{"formula": "Hf6NiIr5", "sg": "Immm", "xc": "r²SCAN", "energy above hull [meV/atom]": 81, "cohesive energy [eV/atom]": 7.42, "states at Fermi level [per eV per atom]": 0.57, "unenhanced Sommerfeld coefficient [mJ/(mol K²)]": 16.1, "density [g/cm³]": 16.86, "formation energy with spin-orbit coupling [eV/atom]": -0.885}
{"formula": "MnGaSi", "sg": "I4/mmm", "case": "+2% biaxial strain in the (001) plane", "xc": "PBEsol+DMFT", "electronic heat capacity coefficient γ [mJ/(mol K²)]": 5.106}
{"formula": "Ga2Te3", "sg": "Imm2", "xc": "r2SCAN+rVV10", "isochoric heat capacity (50 K) [J/(mol K)]": 56.5, "isochoric heat capacity (100 K) [J/(mol K)]": 93.0, "isochoric heat capacity (200 K) [J/(mol K)]": 114.5, "isochoric heat capacity (298 K) [J/(mol K)]": 120.0, "isochoric heat capacity (600 K) [J/(mol K)]": 123.5, "isochoric heat capacity (1000 K) [J/(mol K)]": 124.5, "experiment": "Ga2Te3 (cubic zinc blende with disordered cation vacancies, F-43m): heat capacity 125.1 J/(mol K) (powder, 298 K, Tian-Calvet and relaxation calorimetry)"}
{"formula": "Sc2Pd4ZnIn", "sg": "R-3m", "xc": "r²SCAN", "energy above hull [meV/atom]": 14, "cohesive energy [eV/atom]": 4.37, "states at Fermi level [per eV per atom]": 0.51, "unenhanced Sommerfeld coefficient [mJ/(mol K²)]": 9.52, "density [g/cm³]": 8.70}
{"formula": "La4PS3", "sg": "I4/mmm", "xc": "r2SCAN+rVV10", "energy above hull [meV/atom]": 1, "cohesive energy [eV/atom]": 6.05, "states at Fermi level [per eV per atom]": 0.46, "unenhanced Sommerfeld coefficient [mJ/(mol K²)]": 8.64, "density [g/cm³]": 5.49}
{"formula": "NpRh3H", "sg": "Pm-3m", "xc": "r²SCAN", "energy above hull [meV/atom]": 0.0, "cohesive energy [eV/atom]": 5.11, "states at Fermi level [per eV per atom]": 0.82, "unenhanced Sommerfeld coefficient [mJ/(mol K²)]": 9.70, "density [g/cm³]": 13.47, "formation energy with spin-orbit coupling [eV/atom]": -0.516}
{"formula": "Ba2CoNbO6", "sg": "I4/mmm", "xc": "r2SCAN+U", "vibrational entropy (50 K) [J/(mol K)]": 16, "vibrational entropy (100 K) [J/(mol K)]": 61, "vibrational entropy (200 K) [J/(mol K)]": 154, "vibrational entropy (298 K) [J/(mol K)]": 230, "vibrational entropy (600 K) [J/(mol K)]": 386, "vibrational entropy (1000 K) [J/(mol K)]": 509}
{"formula": "BaPdScTe3", "sg": "P21/m", "xc": "r2SCAN+rVV10", "energy above hull [meV/atom]": 58, "cohesive energy [eV/atom]": 4.42, "states at Fermi level [per eV per atom]": 0.31, "unenhanced Sommerfeld coefficient [mJ/(mol K²)]": 4.44, "density [g/cm³]": 6.11, "formation energy with spin-orbit coupling [eV/atom]": -1.351}
{"formula": "Zr", "sg": "P63/mmc", "xc": "r²SCAN", "energy above hull [meV/atom]": 68, "cohesive energy [eV/atom]": 5.62, "states at Fermi level [per eV per atom]": 1.46, "unenhanced Sommerfeld coefficient [mJ/(mol K²)]": 3.44, "density [g/cm³]": 6.42, "experiment": "Zr (hcp, P63/mmc): cohesive energy 146 kcal/mol, or 6.33 eV per atom (heat of sublimation), density 6.57 g/cm³ (293 K); Zr (hex, P63/mmc): Sommerfeld coefficient 2.8 mJ/(mol K²)"}
{"formula": "La3Ge5", "sg": "P-62c", "xc": "r²SCAN", "energy above hull [meV/atom]": 0.0, "cohesive energy [eV/atom]": 4.75, "states at Fermi level [per eV per atom]": 0.25, "unenhanced Sommerfeld coefficient [mJ/(mol K²)]": 4.64, "density [g/cm³]": 6.51}
{"formula": "IrPdCuGa", "sg": "F-43m", "xc": "r²SCAN", "energy above hull [meV/atom]": 34, "cohesive energy [eV/atom]": 4.82, "states at Fermi level [per eV per atom]": 0.33, "unenhanced Sommerfeld coefficient [mJ/(mol K²)]": 3.12, "density [g/cm³]": 13.32, "formation energy with spin-orbit coupling [eV/atom]": -0.324}
{"formula": "BiZr2O2", "sg": "I4/mmm", "xc": "r2SCAN+rVV10, harmonic, at constant volume", "harmonic heat capacity at 298 K by r2SCAN [J/(mol K)]": 106.5}
{"formula": "α-IrSn4", "xc": "r²SCAN", "isochoric heat capacity (50 K) [J/(mol K)]": 56.0, "isochoric heat capacity (100 K) [J/(mol K)]": 98.0, "isochoric heat capacity (200 K) [J/(mol K)]": 117.0, "isochoric heat capacity (298 K) [J/(mol K)]": 121.0, "isochoric heat capacity (600 K) [J/(mol K)]": 124.0, "isochoric heat capacity (1000 K) [J/(mol K)]": 124.5}
{"formula": "Ba13Ca3", "sg": "Amm2", "xc": "r²SCAN", "cohesive energy [eV/atom]": 2.08, "states at Fermi level [per eV per atom]": 0.50, "unenhanced Sommerfeld coefficient [mJ/(mol K²)]": 18.9, "density [g/cm³]": 3.18}
{"formula": "V7Ir6", "sg": "R-3m", "xc": "r²SCAN", "energy above hull [meV/atom]": 258, "cohesive energy [eV/atom]": 6.14, "states at Fermi level [per eV per atom]": 0.71, "unenhanced Sommerfeld coefficient [mJ/(mol K²)]": 21.6, "density [g/cm³]": 13.29, "formation energy with spin-orbit coupling [eV/atom]": -0.348}
{"formula": "Ti2Co2Ga", "sg": "P4/mbm", "xc": "r²SCAN", "energy above hull [meV/atom]": 153, "cohesive energy [eV/atom]": 4.66, "states at Fermi level [per eV per atom]": 0.88, "unenhanced Sommerfeld coefficient [mJ/(mol K²)]": 10.35, "density [g/cm³]": 6.96}
{"formula": "AgAu7In2Sn2", "sg": "I4/mmm", "xc": "r²SCAN", "energy above hull [meV/atom]": 75, "cohesive energy [eV/atom]": 3.27, "states at Fermi level [per eV per atom]": 0.35, "unenhanced Sommerfeld coefficient [mJ/(mol K²)]": 9.8, "density [g/cm³]": 12.04, "formation energy with spin-orbit coupling [eV/atom]": -0.094}
{"formula": "TaVRu", "sg": "P4/nmm", "xc": "r²SCAN", "energy above hull [meV/atom]": 56, "cohesive energy [eV/atom]": 6.64, "states at Fermi level [per eV per atom]": 0.57, "unenhanced Sommerfeld coefficient [mJ/(mol K²)]": 4.02, "density [g/cm³]": 12.34, "formation energy with spin-orbit coupling [eV/atom]": -0.337}
{"formula": "WMoNiP3", "sg": "C2/m", "xc": "r²SCAN", "energy above hull [meV/atom]": 66, "cohesive energy [eV/atom]": 5.24, "states at Fermi level [per eV per atom]": 0.41, "unenhanced Sommerfeld coefficient [mJ/(mol K²)]": 5.82, "density [g/cm³]": 8.52, "formation energy with spin-orbit coupling [eV/atom]": -0.499}
{"formula": "γ-ZrH", "xc": "r²SCAN", "isochoric heat capacity (50 K) [J/(mol K)]": 8.0, "isochoric heat capacity (100 K) [J/(mol K)]": 17.4, "isochoric heat capacity (200 K) [J/(mol K)]": 23.0, "isochoric heat capacity (298 K) [J/(mol K)]": 26.2, "isochoric heat capacity (600 K) [J/(mol K)]": 37.2, "isochoric heat capacity (1000 K) [J/(mol K)]": 44.2}
{"formula": "Y5Ti3Sb8", "sg": "R-3m", "xc": "PBEsol+DMFT", "electronic heat capacity coefficient γ [mJ/(mol K²)]": 38.24}
{"formula": "Zr3Al2", "sg": "P42/mnm", "xc": "r²SCAN", "energy above hull [meV/atom]": 37, "cohesive energy [eV/atom]": 5.29, "states at Fermi level [per eV per atom]": 1.03, "unenhanced Sommerfeld coefficient [mJ/(mol K²)]": 12.10, "density [g/cm³]": 5.32, "experiment": "density 5.34 g/cm³ (X-ray density)"}
{"formula": "FeRhSe2", "sg": "P-4m2", "case": "2D slab, 3 layers", "xc": "PBEsol+DMFT", "electronic heat capacity coefficient γ [mJ/(mol K²)]": 5.488}
{"formula": "Ca4ScSn3", "sg": "I4/mcm", "xc": "r²SCAN", "energy above hull [meV/atom]": 0.0, "cohesive energy [eV/atom]": 3.55, "states at Fermi level [per eV per atom]": 0.18, "unenhanced Sommerfeld coefficient [mJ/(mol K²)]": 3.44, "density [g/cm³]": 3.99, "formation energy with spin-orbit coupling [eV/atom]": -0.781}